Compound, Space group, System, Theory, Result, experiment
Ta2NbMo5, I4/mmm, -, DFT-PBEsol, elastic constant C33 445.5 GPa; elastic constant C44 91.79 GPa; Poisson's ratio (Hill average) 0.312; longitudinal speed of sound in a polycrystal 5.732 km/s; transverse speed of sound in a polycrystal 2.998 km/s; elastic Debye temperature 395.8 K, -
rock-salt samarium monotelluride, -, 4f electrons in the valence, DFT-HSE06, elastic constant C33 84.7 GPa; elastic constant C44 16.0 GPa; elastic constant C66 16.0 GPa, -
LaPdBi, F-43m, -, B3LYP, elastic constant C33 114 GPa; elastic constant C44 28.8 GPa; elastic constant C66 28.8 GPa, -
CaSb2ZrO6, R3, -, DFT-PBEsol, elastic constant C33 38.66 GPa; elastic constant C44 18.41 GPa; Poisson's ratio (Hill average) 0.216; longitudinal speed of sound in a polycrystal 3.588 km/s; transverse speed of sound in a polycrystal 2.160 km/s; elastic Debye temperature 283.0 K, -
niobium (Nb), -, -, optB86b-vdW, elastic constant C33 254 GPa; elastic constant C44 13.7 GPa; elastic constant C66 13.7 GPa, "C44 28.7 GPa (single crystal, 300 K)"
Hf5Ag, P4/mmm, -, DFT-PBEsol, elastic constant C33 153.4 GPa; elastic constant C44 74.98 GPa; Poisson's ratio (Hill average) 0.298; longitudinal speed of sound in a polycrystal 3.713 km/s; transverse speed of sound in a polycrystal 1.992 km/s; elastic Debye temperature 241.4 K, -
Ga3AsBi2, P4/mmm, -, DFT-PBEsol, elastic constant C33 69.50 GPa; elastic constant C44 20.35 GPa; Poisson's ratio (Hill average) 0.354; longitudinal speed of sound in a polycrystal 3.119 km/s; transverse speed of sound in a polycrystal 1.482 km/s; elastic Debye temperature 176.1 K, -
uraninite (uranium dioxide), -, -, r2SCAN0, elastic constant C33 411 GPa; elastic constant C44 73.0 GPa; elastic constant C66 73.0 GPa, C44 59.7 GPa (experiment of Fritz)